Simulation summary

compound	symmetry	case	experiment	theory	remark	result
orthorhombic LaBi2RuO8	Cmmm	Ru-99 Mossbauer data	-	DFT-r2SCAN	-	isomer shift against Ru metal (Ru) 0.31 mm/s; quadrupole coupling (Ru) 0.70 mm/s; field gradient Vzz (Ru) 9.10 ×10²¹ V/m²; field gradient's asymmetry (Ru) 0.04
hexagonal CoB2	P63/mmc	-	-	DFT-r2SCAN	-	lowest optical phonon at the zone centre (negative if imaginary) 255.2 cm⁻¹
cubic LiAg2Ge	Fm-3m	-	volume 15.82 Å³/atom (diffraction)	AM05	-	volume 16 Å³ per atom
rhombohedral CsNO3	R3m	-	-	r2SCAN+rVV10	-	net moment 0.0 μB per atom
Li32Ta31MoO64	Cm	-	-	DFT-r2SCAN	the magnetic order is undecided	largest atomic moment 0.57 μB; magnetisation 0.01 T
monoclinic SbO2F	Cc	hole-type charge carriers	-	HSE06 with spin–orbit coupling	The holes are so heavy that they may hop rather than move in bands, which the calculation assumes	highest power factor over relaxation time (300 K) 17 ×10¹⁰ W/(m K² s); highest power factor over relaxation time (600 K) 21 ×10¹⁰ W/(m K² s); highest power factor over relaxation time (900 K) 20 ×10¹⁰ W/(m K² s)
monoclinic NiP4	P21/c	-	-	DFT-r2SCAN	-	field gradient Vzz (Ni) -3.15 ×10²¹ V/m²; field gradient's asymmetry (Ni) 0.22; quadrupole coupling size (Ni) 12.3 MHz; highest NQR line (Ni) 6.21 MHz
tetragonal LaNi2P4	I4/mmm	-	-	DFT-r2SCAN	-	bulk modulus 127 GPa
LaCu2	P6/mmm	-	-	DFT-r2SCAN	-	unscreened plasma energy of free electrons 5.24 eV; least unscreened plasma energy over polarisations 4.37 eV; lowest plasmon 6.09 eV; plasmonic quality −ε1/ε2 at 633 nm 1.8; sunlight absorbed by an opaque piece 32 %; daylight through a 10 nm film 51 %
BaMg2(AsO4)2	R-3	electrons	-	HSE06 with spin–orbit coupling	-	Seebeck coefficient at 300 K (doping 1e+18 per cm³) -386 μV/K; Seebeck coefficient at 300 K (doping 1e+19 per cm³) -197 μV/K; Seebeck coefficient at 300 K (doping 1e+20 per cm³) -61 μV/K
tetragonal V3CrMn4	P4/mmm	(110)-oriented surface, top layer V3CrMn4, then V3CrMn4	-	DFT-r2SCAN	-	moment within spheres of topmost atoms (V) 2.34 μB; moment within spheres of topmost atoms (Cr) 3.44 μB; moment within spheres of topmost atoms (Mn) 3.49 μB
tetragonal Pt4Ni	I4/m	-	-	EAM (force field)	-	volume 14 Å³ per atom
Li2Ba3I8	C2/m	-	-	r2SCAN+rVV10	-	field gradient Vzz (Li) 0.076 ×10²¹ V/m²; field gradient's asymmetry (Li) 0.34; quadrupole coupling size (Li) 0.073 MHz; highest NQR line (Li) 0.037 MHz
tetragonal Y2Pd3AuSn4	P-4m2	-	-	DFT-r2SCAN	-	electrons per atom (filled shells, Sn 5s) 1.4; band centre from the Fermi level (filled shells, Sn 5s) -7.99 eV; electrons per atom (filled shells, Sn 5p) 2.9; band centre from the Fermi level (filled shells, Sn 5p) -3.28 eV
vacancy-ordered double perovskite Cs2TeI6	-	-	a = 11.7 Å	revPBE+D3	-	lattice constant a 11.746 Å
orthorhombic Rb2AgNbS4	Fddd	W atom occupying a Nb lattice site (WNb)	-	r2SCAN+rVV10 with HSE06 band edges	-	unpaired electrons (charge +1) 0.00; unpaired electrons (charge 0) 1; unpaired electrons (charge -1) 2
orthorhombic Ba2YCu2CoO7	Ima2	-	-	DFT-r2SCAN	-	energy of formation -2.2 eV per atom
monoclinic VO(OH)2	C2/c	-	refractive index 1.9 (duttonite, at 589 nm, mineral optical data)	DFT-HSE06	-	electronic permittivity 3.71; refractive index 1.93; birefringence 0.263; reflectance below the gap 0.100; electronic polarisability 5.67 Å³ per formula unit
Pnma CaSnO3(010) on Pm-3m SrTiO3(100)	-	-	-	r2SCAN+rVV10	-	work of separation 2.99 J/m²; shortest distance across 1.93 Å; interface dipole -1.87 eV
ThCr2Si2-type BaRh2As2	-	-	-	DFT-PBEsol	-	resistivity times mean free path, ρλ (along c) 14.49 10⁻¹⁶ Ω m²
MgAl6O10	Cm	-	-	DFT-r2SCAN	signs depend on the cell's orientation	second-harmonic coefficient (d33) 0.06 pm/V; second-harmonic coefficient (d31) 0.02 pm/V; second-harmonic coefficient (d13) 0.02 pm/V; second-harmonic coefficient (d32) 0.01 pm/V; second-harmonic coefficient (d12) -0.01 pm/V; second-harmonic coefficient (d11) 0.00 pm/V
La3Mn2Sb3O14	R-3m	(11-20) surface, ending in half a plane of La2Sb2 over 2 O	-	r2SCAN+U	-	surface energy 1.4 J/m²
Sr3Ni4Ge4	Immm	-	-	DFT-r2SCAN	-	electrons per atom (filled shells, Ni 3d) 9.0; band centre from the Fermi level (filled shells, Ni 3d) -1.71 eV; electrons per atom (filled shells, Ge 4s) 1.6; band centre from the Fermi level (filled shells, Ge 4s) -8.70 eV; electrons per atom (filled shells, Ge 4p) 3.4; band centre from the Fermi level (filled shells, Ge 4p) -2.68 eV
monoclinic Hf2Ni2Si3	C2/m	(20-1)-oriented surface, spin polarization neglected	-	DFT-r2SCAN	-	surface energy 1.7 J/m²
orthorhombic ScCrO3	Pnma	absolute temperature 600 K	-	r2SCAN+U	-	lattice thermal conductivity within one 100 nm grain (a) 3.2 W/(m K); lattice thermal conductivity within one 100 nm grain (b) 2.8 W/(m K); lattice thermal conductivity within one 100 nm grain (c) 2.7 W/(m K)
CaLa3Ir2	Ibam	-	-	DFT-r2SCAN	-	nearest neighbours (Ca–Ir) 2.82 Å; nearest neighbours (La–Ir) 2.93 Å
Pt5Zn2Al	Pbam	-	-	DFT-r2SCAN	-	quadrupole coupling size (Al) 7.04 MHz; highest NQR line (Al) 2.04 MHz
orthorhombic Ca3GeO	Imma	+2.25% equibiaxial strain in (001)	-	MACE-MPA-0+D3(BJ) (machine-learned potential)	-	lowest optical phonon at the zone centre (negative if imaginary) -46.08 cm⁻¹
CaFe2NpO6	P1	-	-	r2SCAN+U	-	mean Bader basin volume (Ca) 11.6 Å³; mean Bader basin volume (Fe) 10.0 Å³; mean Bader basin volume (Np) 14.3 Å³; mean Bader basin volume (O) 13.6 Å³
CaMgAg6	Pmm2	-	-	DFT-r2SCAN	-	shear modulus 23.0 GPa; Young's modulus 62.2 GPa; Poisson ratio 0.35; density 7.81 g/cm³; hydrostatic bulk modulus 69.3 GPa; universal anisotropy index 0.21
orthorhombic Ca2Fe2O5	Pbam	-	-	r2SCAN+U	-	electron mass (along c) 1.4 m_e; electron mass (along b) 1.7 m_e; electron mass (along a) 2.3 m_e
triclinic C12H8Cl5NO	P-1	-	-	DFT-HSE06	-	theoretical band gap 4.2 eV